Calculated properties

HISS gives Pb3SnSe4 [C2/m] a calculated E_gap of 0.54 eV.
r2SCAN meta-GGA predicts that Mn7AuN2 [P4/mmm] has a calculated E_gap of 0.00 eV.
r²SCAN+rVV10 gives BeInAlS4 [I-4] a calculated E_gap of 2.87 eV.
AM05 gives LaNi2Ge2 [I4/mmm] a calculated E_gap of 0.00 eV. When it is measured, the band gap is 0 eV (a metal, no gap).
rev-vdW-DF2 gives Zr4O4TeS3 [I4mm] a calculated E_gap of 0.95 eV.
HSE06 hybrid DFT predicts that TaF5 [Cc] has a calculated E_gap of 7.92 eV.
GW (G₀W₀@r²SCAN) gives α-MgAgSb (start: r²SCAN) a calculated E_gap of 0.32 eV. Measurements on it find a band gap of 0.16 eV (estimate from experiment).
rVV10 predicts that VBr3 [C2/m] (spin-unpolarized) has a calculated E_gap of 0.00 eV.
HSE06 hybrid DFT predicts that Rb2CuICl3 [Aea2] has a calculated E_gap of 2.34 eV.
HSE06 hybrid DFT gives MgBe3S4 [I-42m] a calculated E_gap of 4.08 eV.
vdW-DF-cx gives Y2Sc2O4(OH)2Se [R-3m] a calculated E_gap of 1.46 eV.
evGW0@PBEsol gives CaTl2I4 [C2/m] (-1.2% uniaxial strain along [010]) a calculated E_gap of 3.74 eV.